DFT results

| formula | space group | system | functional | remark | result | measured |
|---|---|---|---|---|---|---|
| Fr2PbF4 | I4/mmm | - | r2SCAN shifted to the HSE06 gap | - | threshold energy for direct absorption of 1 per micrometer 4.56 eV; calculated absorption onset relative to the band gap 0.10 eV; threshold energy for direct absorption of 10 per micrometer 4.94 eV; direct absorption coefficient at 589 nm 0.00 per μm; maximum theoretical PV efficiency for a 0.5-micrometer-thick absorber (direct absorption only) 0.0 % | - |
| InPO₄ (indium orthophosphate) | I4̄ | - | r2SCAN shifted to the HSE06 gap | - | refractive index extrapolated to infinite wavelength 1.54; clamped-ion dielectric permittivity ε(∞) 2.38; n at 589 nm 1.56; birefringence in the long-wavelength limit 0.019; Δn(589 nm) 0.020; constringence 53 | InPO4 (orthorhombic, Cmcm): refractive index = 1.623 (greatest principal value) |
| 1T-GeTe2 | P-3m1 | (11-21) surface | r2SCAN+rVV10 | - | work function φ 4.93 eV | - |
| scandium hafnium nitride ScHfN₂ | P4/mmm | - | r2SCAN | - | SC gap 0.12 meV; relative spread of SC gap values 130 %; London penetration depth λ_L 34 nm; coherence length 1300 nm; γ (with electron-phonon mass enhancement) 2.7 mJ/(K² mol of formula units); electronic density of states N(E_F) for both spin directions 0.20 per eV per atom | - |
| zinc cadmium mercury oxide ZnCd₃Hg₂O₆ | Cm | - | r2SCAN | - | conduction-band effective mass 0.20 mₑ | - |
| MgSnC2O6 | R-3 | neutral C vacancy, 40-atom cell | HSE06 | - | calculated width of the largest electronic gap close to E_F 3.074 eV; calculated gap between the highest occupied and lowest unoccupied levels 0.890 eV | - |
| a-HfO₂ | - | Pt atom occupying a Hf site, mean of the individual site values | HSE06 | this method missed its lab check; a learned potential made the glass | vertical charge transition level above the VBM, charge -3 to -2 2.15 eV; vertical (Franck–Condon) -3 → -2 transition level below the CBM 3.47 eV; vertical charge transition level above the VBM, charge -3 to -4 5.19 eV; vertical (Franck–Condon) -3 → -4 transition level below the CBM 0.42 eV; vertical charge transition level above the VBM, charge -4 to -3 1.94 eV; vertical (Franck–Condon) -4 → -3 transition level below the CBM 3.68 eV | - |
| SrSiO₃ (strontium metasilicate) | Pm3̄m | O self-interstitial | r2SCAN with HSE06 band edges | - | ZPL energy for hole capture by the -2 charge state 3.93 eV; relaxation energy E_rel (hole capture, initial charge -2) 2.66 eV; average phonon energy for hole capture in charge state -2 29 meV; Huang–Rhys factor (lower bound) for hole capture in the -2 charge state 92.7; classical activation barrier to radiationless hole capture at a centre of charge -2 0.15 eV; photoluminescence peak energy for radiative recombination of a valence-band hole with the defect in charge state -2 1.26 eV | - |
| K2(H6TeO6)(SeO4) | C2/c | - | r2SCAN | - | electric field gradient V_zz at Se -0.88 ×10²¹ V/m²; (V_xx − V_yy)/V_zz at the Se site 0.72 | - |
| Ba₅Si₂Te | I4/mcm | - | r2SCAN | - | D(E_F) 0.64 per eV per atom | - |
| intermetallic CaMg₂Bi₂ | P3̄m1 | - | PBEsol | - | lowest q = 0 optical phonon frequency ν_opt (minus sign if imaginary) 57.57 cm⁻¹; mean phonon thermal conductivity κ_ph at a temperature of 300 K 4.197 W/(m K); lattice thermal conductivity κ_⊥ (normal to c) at 300 K 4.048 W/(m K); κ_L along the c axis at 300 K 4.495 W/(m K); average lattice thermal conductivity of the isotopically pure crystal at 300 K 4.216 W/(m K) | thermal conductivity = 2.9 W/(m K) (polycrystal, 302 K, less the electrons' part), thermal conductivity = 2.91 W/(m K) (polycrystal, 295 K, less the electrons' part, measured total less Wiedemann-Franz electronic part) |
| Sc₂BC₂ | I4/mmm | -0.75% biaxial strain parallel to (001) | PBEsol | - | near-Fermi-level density of states (DOS, window half-width ≈ 0.2 eV) 0.359 states/eV per atom; elastic strain energy 1.637 meV atom⁻¹; average in-plane stress (σ_xx + σ_yy)/2 (tensile > 0) -2.938 GPa | - |